DFT results

When NbSe$_2$ (space group P$\bar{6}$m2) is calculated with r2SCAN+D4, the exfoliation energy is 17.8 meV/Å^2 and the exfoliation energy without dispersion correction is 5.21 meV/Å^2.
We ran r2SCAN with HSE06 band edges on In on Cd's site in HgCdO2 (space group R-3m) (in equilibrium with the phases into which the crystal would decompose) and found that its ΔH$_f$ (E$_F$ = E$_{VBM}$ + E$_g$/2) is -0.54 eV.
When a LaTe/GaN (0001) stack is calculated with r2SCAN with HSE06 band edges (remark: this method failed its lab check), the n-type SBH is 0.45 eV and the p-type SBH is 2.70 eV.
We ran r²SCAN on inverse spinel MgGa2O4 (space group Imma) and found that its E$_{form}$ is -2.39 eV/atom.
When an Al-on-Mg substitution (Al$_{\mathrm{Mg}}$) in MgGeTeO$_6$ (space group P$\bar{3}$1c) is calculated with r2SCAN with HSE06 band edges (remark: further charges may be stable), the N$_{unpaired}$ (q = +1) is 0.00 and the N$_{unpaired}$ (q = 0) is 1.
When Co$_3$Al$_2$Si$_3$O$_{12}$ (space group Ia$\bar{3}$d) is calculated with PBE+D3 (remark: D3 may have made this false), the volume per atom is 9.4 A^3/atom. In the lab, Co3Al2Si3O12 (Ia-3d) shows a volume of 9.41 Å³/atom (diffraction).
When LaZn2Ga5 (space group Immm) is calculated with r²SCAN, the Ga 4s PDOS per atom integrated over occupied states is 1.2, the barycentre of the filled part of the Ga 4s band referenced to the Fermi energy is -6.45 eV, the Ga 4p PDOS per atom integrated over occupied states is 2.3 and the barycentre of the filled part of the Ga 4p band referenced to the Fermi energy is -4.03 eV.
We ran HSE06 on hexagonal CrSi$_2$ (+3% uniaxial deformation along [11$\bar{2}$0]) and found that its lowest ω$_{opt}$(Γ) (< 0 if imaginary) is 214.0 cm-1.
We ran HSE06 on Zn3In2O6 (space group P1) and found that its E$_{form}$ is -1.55 eV/atom.
We ran HSE06 on MnCrSb2O8 (space group Cmmm) and found that its calculated E$_g$ (direct) is 2.88 eV and its bandgap calculated with spin–orbit coupling (SOC) is 2.85 eV.
We ran r2SCAN with HSE06 band edges on a Tm-on-Rb antisite (Tm$_{\mathrm{Rb}}$) in RbTmP$_4$O$_{12}$ (space group P2$_1$/c) (remark: further charges may be stable; 4f levels left out) and found that its (+1/+2) CTL above the VBM is 4.84 eV and its (+1/+2) CTL below the CBM is 2.74 eV.
When Co$_3$ZnGa$_3$ (space group Pnma) is calculated with r²SCAN, the mass per unit volume is 8.63 g cm⁻³, the energy relative to competing phases is 13 meV atom⁻¹, the E$_{coh}$ per atom is 3.61 eV/atom and the DOS(E$_F$) is 0.24 per eV per atom.
When NiRh$_2$O$_4$ (space group I4$_1$/amd) is calculated with r2SCAN+U and HSE06, the static dielectric constant ε$_0$ is 10.3.
When Mn2GeSe4 (space group I-42m) (-2.4% uniaxial strain along [001]) is calculated with LDA (remark: doubtful), the directionally averaged hole effective mass (harmonic mean) is 2.484 mₑ.
When BeZn$_2$OTe$_2$ (space group P6$_3$mc) is calculated with MACE-MPA-0 (machine-learned potential), the volume per atom is 21.5 A^3/atom.
We ran vdW-DF3-opt2 on galenobismutite (PbBi$_2$S$_4$) and found that its single-crystal elastic constant C33 is 87.3 GPa, its single-crystal elastic constant C44 is 37.4 GPa and its single-crystal elastic constant C66 is 25.7 GPa.
When Ba$_8$As$_3$P$_2$ (space group P2/m) is calculated with r2SCAN+rVV10, the B/G is 2.46, the speed of longitudinal sound waves is 2.77 km/s, the sound velocity v$_T$ (shear mode) is 1.42 km/s, the Debye-averaged speed of sound is 1.59 km/s, the Debye temperature (Θ$_D$) is 137 K and the minimum lattice thermal conductivity is 0.26 W m⁻¹ K⁻¹.
When YNi4Si6 (space group I-42m) is calculated with MS0, the E$_{form}$ is -0.28 eV/atom.
We ran r²SCAN on Sr2CaTi3O9 (space group Pm) and found that its Bader volume averaged over Sr sites is 15.2 Å3, its Bader volume averaged over Ca sites is 11.8 Å3, its Bader volume averaged over Ti sites is 6.7 Å3 and its Bader volume averaged over O sites is 12.6 Å3.
When I4/mmm KAgO (110) grown on Pmc2$_1$ AlInN$_2$ (010) [wurtzite (10-10)], lattice match 2 is calculated with r2SCAN+rVV10 with HSE06 band edges, the ΔE$_v$ (film relative to the substrate) is -1.02 eV and the ΔE$_c$ (film relative to the substrate) is -0.578 eV.
We ran HSE06 + spin-orbit coupling on electron transport in polar orthorhombic ZrO$_2$ and found that its Seebeck coefficient at 900 K and a carrier concentration of 1e+18 cm⁻³ is -852 μV/K, its Seebeck coefficient at 900 K and a carrier concentration of 1e+19 cm⁻³ is -654 μV/K, its Seebeck coefficient at 900 K and a carrier concentration of 1e+20 cm⁻³ is -456 μV/K and its Seebeck coefficient at 900 K and a carrier concentration of 1e+21 cm⁻³ is -258 μV/K.
We ran r²SCAN on Rb2LaNb2O7Cl (space group P4/mmm) and found that its V$_{zz}$ at the Rb nucleus is 0.87 ×10²¹ V/m², its asymmetry parameter η of the Rb EFG tensor is 0.00, its magnitude of the Rb quadrupole coupling constant is 2.79 MHz, its maximum rubidium nuclear quadrupole resonance (NQR) frequency is 1.40 MHz, its V$_{zz}$ at the La nucleus is 4.09 ×10²¹ V/m² and its asymmetry parameter η of the La EFG tensor is 0.00.
When Ti$_3$Pd$_5$ (space group P4/mmm) is calculated with r²SCAN, the bulk modulus B$_0$ is 177 GPa.
We ran r²SCAN on ScRuZn (space group I4mm) and found that its magnitude of the Ru quadrupole coupling constant is 26.5 MHz, its maximum ruthenium nuclear quadrupole resonance (NQR) frequency is 7.95 MHz, its V$_{zz}$ at the Zn nucleus is 0.47 ×10²¹ V/m², its asymmetry parameter η of the Zn EFG tensor is 0.00, its magnitude of the Zn quadrupole coupling constant is 1.38 MHz and its maximum zinc nuclear quadrupole resonance (NQR) frequency is 0.413 MHz.
When Tb$_2$MgGe$_2$ (space group P4/mbm) is calculated with HSE06 (remark: 4f levels left out), the calculated energy gap is 0.00 eV.
We ran HSE06 on Zn$_2$SiO$_4$ phase II and found that its calculated E$_g$ (direct) is 4.81 eV. In the lab, Zn2SiO4 (willemite, R-3) shows a band gap of 5.4 eV.
We ran r2SCAN + spin-orbit coupling on Sn7GeO16 (space group Immm) and found that its intrinsic Seebeck coefficient along the a axis at 900 K is -783 μV/K, its intrinsic Seebeck coefficient along the b axis at 900 K is -788 μV/K and its intrinsic Seebeck coefficient along the c axis at 900 K is -886 μV/K.
When BaCa$_2$As$_2$ (space group P$\bar{3}$m1) is calculated with r2SCAN+rVV10 and r2SCAN, the Fröhlich coupling constant α for electrons is 1.58, the electron polaron stabilization energy is 36 meV, the m*$_{pol}$ (electron) is 0.79 mₑ, the hole Fröhlich coupling constant is 2.36 and the binding energy E$_{pol}$ of a hole polaron is 54 meV.
When the Si(2p) photoemission peak of SiSe$_2$ (space group P2$_1$/c) (reference: silicon, in space group 227) is calculated with r²SCAN, the binding energy relative to the valence band maximum is 100.17 eV, the core-level binding energy shift is 1.38 eV, the initial-state CLS is 0.90 eV and the core-level shift due to final-state effects is 0.48 eV.
When BaAuScSe$_2$S (space group Cmcm) is calculated with HSE06, the calculated E$_g$ (direct) is 1.91 eV, the bandgap calculated with spin–orbit coupling (SOC) is 1.63 eV and the calculated min. direct gap (incl. SOC) is 1.88 eV.
We ran r²SCAN on Sc$_5$Rh$_4$Ir (space group P4/mmm) and found that its N(E$_F$) is 0.26 per eV per atom.
We ran r²SCAN on Ba$_2$Zn$_3$In$_5$ (space group Ibam) and found that its E$_{form}$ is -0.44 eV/atom.